{"compound": "Hf2CrNi9", "space_group": "P4/mmm", "method": "r²SCAN", "energy above the hull (EAH) [meV atom⁻¹]": 47, "E_coh [eV per atom]": 5.13, "DOS at EF [per eV per atom]": 0.63, "bare electronic specific heat coefficient γ [mJ/(mol K²)]": 17.8, "density [g/cc]": 10.74, "ΔEf with SOC [eV per atom]": -0.292}
{"compound": "SrLa3Mn3CrO12", "space_group": "R3", "method": "r2SCAN+U", "phonon contribution to the entropy (T = 50 K) [J/(mol K)]": 28, "phonon contribution to the entropy (T = 100 K) [J/(mol K)]": 106, "phonon contribution to the entropy (T = 200 K) [J/(mol K)]": 278, "phonon contribution to the entropy (T = 298 K) [J/(mol K)]": 424, "phonon contribution to the entropy (T = 600 K) [J/(mol K)]": 732, "phonon contribution to the entropy (T = 1000 K) [J/(mol K)]": 978}
{"compound": "Cr3Mn3Ni16Si7", "space_group": "R3m", "method": "r²SCAN", "energy above the hull (EAH) [meV atom⁻¹]": 0.0, "E_coh [eV per atom]": 4.86, "DOS at EF [per eV per atom]": 0.57, "bare electronic specific heat coefficient γ [mJ/(mol K²)]": 38.9, "density [g/cc]": 7.19}
{"compound": "Ti3AlO", "space_group": "Cmcm", "method": "PBEsol+DMFT", "γ [mJ/(mol K²)]": 10.015}
{"compound": "2H-silver gallium oxide (AgGaO2)", "method": "r²SCAN", "phonon contribution to the entropy (T = 50 K) [J/(mol K)]": 7.6, "phonon contribution to the entropy (T = 100 K) [J/(mol K)]": 24.8, "phonon contribution to the entropy (T = 200 K) [J/(mol K)]": 59.2, "phonon contribution to the entropy (T = 298 K) [J/(mol K)]": 88.0, "phonon contribution to the entropy (T = 600 K) [J/(mol K)]": 149.2, "phonon contribution to the entropy (T = 1000 K) [J/(mol K)]": 198.0}
{"compound": "Mg2FeH6 (magnesium iron hydride)", "space_group": "Fm-3m", "method": "r²SCAN", "molar heat capacity at constant volume at 50 K [J/(mol K)]": 8.1, "molar heat capacity at constant volume at 100 K [J/(mol K)]": 37.8, "molar heat capacity at constant volume at 200 K [J/(mol K)]": 77.4, "molar heat capacity at constant volume at 298 K [J/(mol K)]": 104.4, "molar heat capacity at constant volume at 600 K [J/(mol K)]": 157.5, "molar heat capacity at constant volume at 1000 K [J/(mol K)]": 190.8}
{"compound": "Cs2PbAs2S6", "space_group": "P-3m1", "method": "r2SCAN+rVV10", "energy above the hull (EAH) [meV atom⁻¹]": 68, "E_coh [eV per atom]": 3.33, "DOS at EF [per eV per atom]": 0.03, "bare electronic specific heat coefficient γ [mJ/(mol K²)]": 0.8, "density [g/cc]": 4.18, "ΔEf with SOC [eV per atom]": -0.656}
{"compound": "hexagonal WC", "space_group": "P-6m2", "method": "r²SCAN", "energy above the hull (EAH) [meV atom⁻¹]": 0.0, "E_coh [eV per atom]": 7.97, "DOS at EF [per eV per atom]": 0.14, "bare electronic specific heat coefficient γ [mJ/(mol K²)]": 0.64, "density [g/cc]": 15.61, "ΔEf with SOC [eV per atom]": -0.154, "expt.": "cohesive energy = 376 kcal/mol, Sommerfeld coefficient = 0.79 mJ/(mol K²), density = 15.7 g/cm³ (simple hexagonal), formation enthalpy = -0.197 eV/atom (298 K)"}
{"compound": "CuAu-ordered copper indium sulfide (CuInS2)", "space_group": "P-4m2", "method": "r²SCAN", "phonon contribution to the entropy (T = 50 K) [J/(mol K)]": 18.4, "phonon contribution to the entropy (T = 100 K) [J/(mol K)]": 48.8, "phonon contribution to the entropy (T = 200 K) [J/(mol K)]": 98.0, "phonon contribution to the entropy (T = 298 K) [J/(mol K)]": 132.8, "phonon contribution to the entropy (T = 600 K) [J/(mol K)]": 199.6, "phonon contribution to the entropy (T = 1000 K) [J/(mol K)]": 249.6}
{"compound": "Li2CuAl2", "space_group": "R-3m", "method": "r²SCAN", "energy above the hull (EAH) [meV atom⁻¹]": 0.0, "E_coh [eV per atom]": 3.10, "DOS at EF [per eV per atom]": 0.16, "bare electronic specific heat coefficient γ [mJ/(mol K²)]": 1.90, "density [g/cc]": 3.19}
{"compound": "Rb2PdF4", "space_group": "P4/mmm", "method": "r²SCAN", "molar heat capacity at constant volume at 50 K [J/(mol K)]": 60.9, "molar heat capacity at constant volume at 100 K [J/(mol K)]": 103.6, "molar heat capacity at constant volume at 200 K [J/(mol K)]": 141.4, "molar heat capacity at constant volume at 298 K [J/(mol K)]": 156.1, "molar heat capacity at constant volume at 600 K [J/(mol K)]": 169.4, "molar heat capacity at constant volume at 1000 K [J/(mol K)]": 172.9}
{"compound": "La8Mg2Al", "space_group": "C2/m", "method": "r²SCAN", "energy above the hull (EAH) [meV atom⁻¹]": 47, "E_coh [eV per atom]": 3.60, "DOS at EF [per eV per atom]": 1.03, "bare electronic specific heat coefficient γ [mJ/(mol K²)]": 26.7, "density [g/cc]": 5.32}
{"compound": "ω-RhCu2Al7", "method": "r²SCAN", "energy above the hull (EAH) [meV atom⁻¹]": 9, "E_coh [eV per atom]": 4.24, "DOS at EF [per eV per atom]": 0.23, "bare electronic specific heat coefficient γ [mJ/(mol K²)]": 5.3, "density [g/cc]": 4.64}
{"compound": "LaNiRhSnAs", "space_group": "P4/nmm", "method": "r²SCAN", "energy above the hull (EAH) [meV atom⁻¹]": 63, "E_coh [eV per atom]": 4.90, "DOS at EF [per eV per atom]": 0.57, "bare electronic specific heat coefficient γ [mJ/(mol K²)]": 6.70, "density [g/cc]": 8.48, "ΔEf with SOC [eV per atom]": -0.866}
{"compound": "SrAs2S4", "space_group": "P1", "method": "r2SCAN+rVV10", "molar heat capacity at constant volume at 50 K [J/(mol K)]": 55.3, "molar heat capacity at constant volume at 100 K [J/(mol K)]": 103.6, "molar heat capacity at constant volume at 200 K [J/(mol K)]": 146.3, "molar heat capacity at constant volume at 298 K [J/(mol K)]": 160.3, "molar heat capacity at constant volume at 600 K [J/(mol K)]": 170.8, "molar heat capacity at constant volume at 1000 K [J/(mol K)]": 172.9}
{"compound": "Cs2PtI6 (cesium platinum iodide)", "space_group": "Fm-3m", "method": "r2SCAN+rVV10", "molar heat capacity at constant volume at 50 K [J/(mol K)]": 149.4, "molar heat capacity at constant volume at 100 K [J/(mol K)]": 197.1, "molar heat capacity at constant volume at 200 K [J/(mol K)]": 216.9, "molar heat capacity at constant volume at 298 K [J/(mol K)]": 220.5, "molar heat capacity at constant volume at 600 K [J/(mol K)]": 223.2, "molar heat capacity at constant volume at 1000 K [J/(mol K)]": 224.1}
{"compound": "TiBi", "space_group": "P213", "method": "PBEsol+DMFT", "γ [mJ/(mol K²)]": 4.096}
{"compound": "AgInS2 (silver indium sulfide)", "space_group": "P3m1", "method": "r²SCAN", "lowest optical phonon frequency at Γ (imaginary shown as negative) [cm^-1]": 47.50, "mean linear thermal expansivity at 300 K [ppm/K]": 15.37, "basal-plane linear expansion coefficient α⊥ at 300 K [ppm/K]": 12.73, "linear expansion coefficient α∥c at 300 K [ppm/K]": 20.65, "mean Gruneisen parameter ⟨γ⟩ (300 K)": 1.827, "Cp at 300 K [J/(mol K)]": 96.00}
{"compound": "AgCu4(AsO4)3", "space_group": "C2/c", "method": "r²SCAN", "phonon contribution to the entropy (T = 50 K) [J/(mol K)]": 42, "phonon contribution to the entropy (T = 100 K) [J/(mol K)]": 130, "phonon contribution to the entropy (T = 200 K) [J/(mol K)]": 298, "phonon contribution to the entropy (T = 298 K) [J/(mol K)]": 434, "phonon contribution to the entropy (T = 600 K) [J/(mol K)]": 730, "phonon contribution to the entropy (T = 1000 K) [J/(mol K)]": 970}
{"compound": "Ba3Ag2Sc2O5Te2", "space_group": "I4/mmm", "system": "temperature: 300", "method": "self-consistent phonons (a learned potential corrected by r2SCAN, on DFT's structure as the potential relaxed it when warm)", "SCPH lattice vibrational free energy at 300 K (r2SCAN-corrected machine-learned force field) [meV atom⁻¹]": -16.5, "S_vib (300 K, SCPH, r2SCAN-corrected MLIP) [J/(mol K)]": 461, "lowest temperature of dynamical stability from SCPH with an r2SCAN-corrected MLIP [K]": 0.0, "anharmonicity score at 300 K for classical nuclei from SCPH with an r²SCAN-corrected ML potential": 0.26}
{"compound": "VWAs4", "space_group": "Cm", "method": "r²SCAN", "energy above the hull (EAH) [meV atom⁻¹]": 0.0, "E_coh [eV per atom]": 4.29, "DOS at EF [per eV per atom]": 0.27, "bare electronic specific heat coefficient γ [mJ/(mol K²)]": 3.84, "density [g/cc]": 8.91, "ΔEf with SOC [eV per atom]": -0.256}
{"compound": "ScRhTe", "space_group": "F-43m", "method": "PET-OMAD-S (machine-learned potential)", "lowest optical phonon frequency at Γ (imaginary shown as negative) [cm^-1]": 162.0, "mean linear thermal expansivity at 300 K [ppm/K]": 11.15, "mean Gruneisen parameter ⟨γ⟩ (300 K)": 1.911, "Cp at 300 K [J/(mol K)]": 72.12, "S_298.15 [J/(mol K)]": 100.26}
{"compound": "ScFe2Al10", "space_group": "Cmcm", "method": "r²SCAN", "energy above the hull (EAH) [meV atom⁻¹]": 20, "E_coh [eV per atom]": 4.06, "DOS at EF [per eV per atom]": 0.30, "bare electronic specific heat coefficient γ [mJ/(mol K²)]": 9.4, "density [g/cc]": 3.66}
{"compound": "YRu3B2", "space_group": "P6/mmm", "method": "r²SCAN", "superconducting gap parameter Δ [meV]": 0.52, "spread in the pairing gap Δ [%]": 110, "London penetration depth λL [nm]": 56, "superconducting coherence length [nm]": 100, "phonon-enhanced Sommerfeld coefficient [mJ/(K² mol of formula units)]": 14, "total DOS at the Fermi level (both spins) [per eV per atom]": 0.58, "expt.": "Sommerfeld coefficient = 14.88 mJ/(mol K²) (at a low temperature, from the heat capacity, on a polycrystal)"}
{"compound": "Sb-substituted Ni3Sn4 (6 of 12 Sn sites)", "method": "r²SCAN", "reaction volume change ΔV/V0 (elements → compound) [%]": -15.5, "enthalpy of formation from the elements [eV/atom]": -0.191, "energy relative to competing phases [eV/atom]": 0.049}
{"compound": "ErZrCo2", "space_group": "Fm-3m", "system": "+3% biaxial strain in the (110) plane, other dimensions held", "method": "PBEsol+DMFT", "γ [mJ/(mol K²)]": 18.436}
{"compound": "Rb2NaMgF6", "space_group": "Fm-3m", "method": "r²SCAN", "energy above the hull (EAH) [meV atom⁻¹]": 38, "E_coh [eV per atom]": 3.89, "DOS at EF [per eV per atom]": 0.97, "bare electronic specific heat coefficient γ [mJ/(mol K²)]": 23.0, "density [g/cc]": 3.65}
{"compound": "K3Eu(PO4)2", "space_group": "P21/m", "method": "r²SCAN", "molar heat capacity at constant volume at 50 K [J/(mol K)]": 60, "molar heat capacity at constant volume at 100 K [J/(mol K)]": 139, "molar heat capacity at constant volume at 200 K [J/(mol K)]": 213, "molar heat capacity at constant volume at 298 K [J/(mol K)]": 255, "molar heat capacity at constant volume at 600 K [J/(mol K)]": 312, "molar heat capacity at constant volume at 1000 K [J/(mol K)]": 335}
{"compound": "LaCuAu2", "space_group": "C2/c", "method": "r²SCAN", "energy above the hull (EAH) [meV atom⁻¹]": 65, "E_coh [eV per atom]": 4.27, "DOS at EF [per eV per atom]": 0.57, "bare electronic specific heat coefficient γ [mJ/(mol K²)]": 5.40, "density [g/cc]": 11.9, "ΔEf with SOC [eV per atom]": -0.608}
{"compound": "Sn2SbO6", "space_group": "P42/mnm", "method": "r²SCAN", "energy above the hull (EAH) [meV atom⁻¹]": 108, "E_coh [eV per atom]": 4.54, "DOS at EF [per eV per atom]": 0.23, "bare electronic specific heat coefficient γ [mJ/(mol K²)]": 4.95, "density [g/cc]": 6.67, "ΔEf with SOC [eV per atom]": -1.627}
{"compound": "SrRuSi3", "space_group": "I4mm", "method": "PBEsol+DMFT", "γ [mJ/(mol K²)]": 5.135}
{"compound": "Fe2P-type Mn2P", "space_group": "P-62m", "method": "r²SCAN", "molar heat capacity at constant volume at 50 K [J/(mol K)]": 9.3, "molar heat capacity at constant volume at 100 K [J/(mol K)]": 33.3, "molar heat capacity at constant volume at 200 K [J/(mol K)]": 58.2, "molar heat capacity at constant volume at 298 K [J/(mol K)]": 66.3, "molar heat capacity at constant volume at 600 K [J/(mol K)]": 72.6, "molar heat capacity at constant volume at 1000 K [J/(mol K)]": 74.1, "expt.": "heat capacity = 73.53 J/(mol K) (298.15 K, adiabatic calorimetry)"}